Computed values

chalcopyrite AgAlSe$_2$ by GGA-PBEsol -> volume 24 Å^3/atom [measured: volume 23.83 Å³/atom (diffraction)]